{"formula": "Sr2CaO3", "sg": "P-3m1", "case": "(10-10) surface, 6.1 Å film", "xc": "r2SCAN", "surface IP [eV]": 3.4}
{"formula": "Co2NiGe2", "sg": "Pmma, No. 51", "xc": "r2SCAN", "electron occupation of the 4p subshell per germanium atom": 2.9, "occupied Ge 4p band center relative to the Fermi level [eV]": -4.22}
{"formula": "KFe2Cl6", "sg": "P-1, No. 2", "xc": "r2SCAN+U+rVV10 shifted to the HSE06 gap", "computed offset of the absorption onset above the band gap [eV]": 0.12, "direct-transition absorption onset at α = 10 × 10⁴ cm⁻¹ [eV]": 3.10, "direct-transition absorption coefficient α(589 nm) [per μm]": 0.81, "maximum theoretical PV efficiency for a 0.5-micrometer-thick absorber (direct absorption only) [%]": 20.8}
{"formula": "La2ScZrPt2", "sg": "Ibam", "xc": "r2SCAN", "shear modulus μ [GPa]": 21.6, "Young's modulus E [GPa]": 59.7, "Poisson's ratio ν": 0.38, "ρ [g cm⁻³]": 8.77, "hydrostatic bulk modulus [GPa]": 84.5, "Ranganathan–Ostoja-Starzewski anisotropy index": 1.0}
{"formula": "MAB phase manganese aluminum boride", "sg": "Cmmm, No. 65", "xc": "r2SCAN", "largest sphere-integrated spin magnetic moment [Bohr magnetons]": 2.39, "experimental value": "ordered moment = 0.71 μB (for Mn, 1.6 K, neutron powder diffraction)"}
{"formula": "CaZnSi3O8", "sg": "P-1", "case": "holes", "xc": "HSE06+SOC", "remark": "The holes are so heavy that they may hop rather than move in bands, which the calculation assumes", "S (600 K, doping 1e+18 cm⁻³) [μV/K]": 778, "S (600 K, doping 1e+19 cm⁻³) [μV/K]": 580, "S (600 K, doping 1e+20 cm⁻³) [μV/K]": 382, "S (600 K, doping 1e+21 cm⁻³) [μV/K]": 182}
{"formula": "InSb2S4Cl", "sg": "C2/m", "case": "In vacancy", "xc": "r2SCAN+rVV10 with HSE06 band edges", "remark": "further charges may be stable", "zero-phonon line energy E_ZPL for capture of an electron by the defect with charge +2 [eV]": 1.49, "relaxation energy for electron capture in charge state +2 [eV]": 0.72, "avg. phonon energy (e⁻ capture at q = +2) [meV]": 25, "lower-bound estimate of the Huang–Rhys parameter S for electron trapping in charge state +2": 29.2, "classical NMP barrier (e⁻ capture, initial charge state +2) [eV]": 0.21, "emission peak energy for radiative electron capture in charge state +2 [eV]": 0.77}
{"formula": "Y2CuIn8", "sg": "P4/mmm", "xc": "r2SCAN", "CIE L*": 87, "a* coordinate in CIELAB color space": 0.00, "CIE b*": 2, "C*ab": 2}
{"formula": "amorphous Sn64Mg29Ga7 oxide", "xc": "r2SCAN+rVV10", "remark": "a learned potential made the glass", "optical dielectric constant": 3.92, "static dielectric constant": 13.7}
{"formula": "Rb2NiNp3O12", "sg": "R-3m, No. 166", "xc": "r2SCAN", "heat of formation [eV per atom]": -2.5}
{"formula": "LuFe4Cm3O12", "sg": "Pm, No. 6", "xc": "r2SCAN+U", "E above hull [meV atom⁻¹]": 9, "ρ [g cm⁻³]": 9.50, "net magnetisation [μB per formula unit]": 7, "spin-orbit-corrected formation energy per atom [eV per atom]": -2.729}
{"formula": "BiMgO3", "sg": "R-3, No. 148", "xc": "r2SCAN", "electron effective mass mn* (density of states) [mₑ]": 1.7, "electron effective density of states (Nc) at room temperature [cm^-3]": 5.3e+19, "energy distance from the lowest conduction band to the next [eV]": 3.34, "effective mass of a hole (m*h) [mₑ]": 2.2, "hole density-of-states effective mass [mₑ]": 7.7, "effective valence band density of states (300 K) [cm^-3]": 5.3e+20}
{"formula": "HoWO4Br", "sg": "P-1, No. 2", "xc": "r2SCAN", "heat of formation [eV per atom]": -2.8}
{"formula": "AgZnF5", "sg": "P-1, No. 2", "xc": "r2SCAN", "energy offset between the first and second valence bands [eV]": 0.44}
{"formula": "SnHg4Se2Te3", "sg": "Cm", "xc": "r2SCAN", "average volume per atom [Å³ per atom]": 30}
{"formula": "Ag2GeS3", "sg": "Cmc21", "xc": "r2SCAN+SOC", "remark": "The undoped crystal's own electrons and holes change the coefficient by 10 μV/K or more up to 10¹⁸ per cm³ at 900 K, and the second set's often at heavier doping and lower temperature too. Those values hang on the gap, and on giving electrons and holes the same relaxation time. r2SCAN usually makes a gap too narrow. HSE06 gives these bands a gap of 1.62 eV", "undoped thermopower S at 600 K with relaxation time inversely proportional to the DOS [μV/K]": -765, "undoped thermopower S at 900 K with relaxation time inversely proportional to the DOS [μV/K]": -502}
{"formula": "Hf6MoIr5", "sg": "Cmmm", "xc": "r2SCAN", "real part of the dielectric function at 633 nm": 6.1, "imaginary dielectric function ε2(633 nm)": 19}
{"formula": "Sr4Zn8SnGeSi6", "sg": "I-42m", "case": "at 7.5 GPa", "xc": "SevenNet-l3i5 (machine-learned potential)", "average volume per atom [Å³ per atom]": 18}
{"formula": "A15 Cr3Rh", "xc": "PBEsol+DMFT", "maximum dynamically screened moment of a d shell in the paramagnetic state [Bohr magnetons]": 0.532, "max. d-shell μ_inst [Bohr magnetons]": 2.106, "effective mass enhancement": 1.519}
{"formula": "Hf3Zr3MnTe2", "sg": "P-62m, No. 189", "xc": "r2SCAN", "average volume per atom [Å³ per atom]": 21}
{"formula": "BiCrSe2", "sg": "P21/m", "xc": "r2SCAN+rVV10", "Bi 6s PDOS at EF (states/eV/Bi atom)": 0.024, "Bi 6p PDOS at EF (states/eV/Bi atom)": 0.43, "Cr 3d PDOS at EF (states/eV/Cr atom)": 0.038, "Se 4p PDOS at EF (states/eV/Se atom)": 0.032}
{"formula": "Ta4Rh5Ir4", "sg": "I4/m, No. 87", "xc": "r2SCAN", "principal EFG component Vzz at the Ta site [×10²¹ V/m²]": -7.52, "EFG asymmetry (Ta)": 0.34, "magnitude of the Ta quadrupole coupling constant [MHz]": 576, "highest nuclear quadrupole resonance frequency of tantalum [MHz]": 122}
{"formula": "BaWO3(SeO3)", "sg": "P21/c", "xc": "r2SCAN shifted to the HSE06 gap", "refractive index at 589 nm nearly normal to the bc plane": 1.89, "refractive index at 4° from [001] at a wavelength of 589 nm": 2.06, "refractive index along the b axis at 589 nm": 2.07}
{"formula": "Nb3VB4", "sg": "Pc", "xc": "r2SCAN+D3(BJ)", "remark": "doubtful: it includes the strain energy of another functional's geometry", "mixing energy relative to VB and NbB in the I41/amd structure [meV atom⁻¹]": 48.84}
{"formula": "K3Ag3P2", "sg": "R-3m", "xc": "r2SCAN+rVV10", "computed direct band gap [eV]": 1.34}
{"formula": "CaPtPb2O6", "sg": "Cmmm, No. 65", "case": "at 2.5 GPa", "xc": "r2SCAN", "remark": "doubtful", "DOS near EF (about ±0.2 eV) [states/eV per atom]": 0.166}
{"formula": "ScTa2Al4", "sg": "I4/mmm, No. 139", "case": "XPS Ta 4f signal, reference: tantalum, in space group 229", "xc": "r2SCAN", "binding energy relative to the Fermi level [eV]": 22.03, "BE shift [eV]": 0.43, "initial-state core-level shift [eV]": 0.35, "relaxation contribution to the binding energy shift [eV]": 0.08}
{"formula": "Ta5Nb4V", "sg": "P4/mmm, No. 123", "xc": "r2SCAN", "magnitude of the spin contribution to the vanadium magnetic moment in the presence of SOC [Bohr magnetons]": 1.57}
{"formula": "BiCuNi2O6", "sg": "P1, No. 1", "xc": "r2SCAN+U+rVV10", "largest atom-resolved magnetic moment [Bohr magnetons]": 1.58, "saturation magnetisation μ_0M_s [T]": 0.33, "magnitude of the spin polarization at the Fermi level [%]": 100, "E(lowest non-FM order) − E(FM) [meV per magnetic atom]": 6}
{"formula": "alpha-bismuth telluride", "case": "neutral bismuth vacancy defect, Bi-rich", "xc": "r2SCAN+rVV10", "energy of formation with atoms fixed at their unrelaxed positions [eV]": 2.65}
{"formula": "RbYO2", "sg": "R-3m, No. 166", "xc": "r2SCAN", "Pugh ratio (K/G)": 1.69, "longitudinal speed of sound [km s⁻¹]": 5.60, "shear wave velocity [km s⁻¹]": 3.22, "average sound speed v_avg [km s⁻¹]": 3.58, "Debye temp. [K]": 413, "minimum phonon thermal conductivity [W/mK]": 1.0}
{"formula": "Sr2MgSbO6", "sg": "R-3, No. 148", "xc": "r2SCAN", "abs. cross section per particle volume (small sphere in water, 400–700 nm) [μm²/μm³]": 1.1, "abs. cross section per particle volume (small sphere in water, 700–1350 nm) [μm²/μm³]": 18}